DFT results

r2SCAN predicts that AuIn2 in Fm-3m, cubic (+1% axial strain in the [001] direction) has an electronic DOS in a window of about ±0.2 eV centered on the Fermi energy of 0.329 states/eV per atom, a Fermi velocity averaged over the Fermi surface of 12.11 10⁵ m/s, a total energy per atom referenced to zero strain of 0.013 meV/atom and a uniaxial tensile stress (negative in compression) of 0.257 GPa.
r2SCAN gives MoNiAs in P-62m, hexagonal an enthalpy of formation of -0.20 eV/atom.
When LiHF2 (R-3m) is measured, the density is 2.22 g/cm³ and a = 3.003, c = 13.186 Å (CsCl2I type). PBEsol gives LiHF2 in R-3m, rhombohedral a D_calc of 2.269 g/cm³, a ⟨d_NN⟩ of 1.361 angstrom, a unit-cell parameter a of 2.976 angstrom, a c-axis lattice parameter of 13.15 angstrom and a ⟨d_NN⟩ (Li site, 6-fold coordination) of 2.013 angstrom.
Experimentally, GaN (P63mc) has a volume of 11.52 Å³/atom (diffraction). AM05 predicts that α-GaN has an average volume per atom of 11.5 Å³ per atom.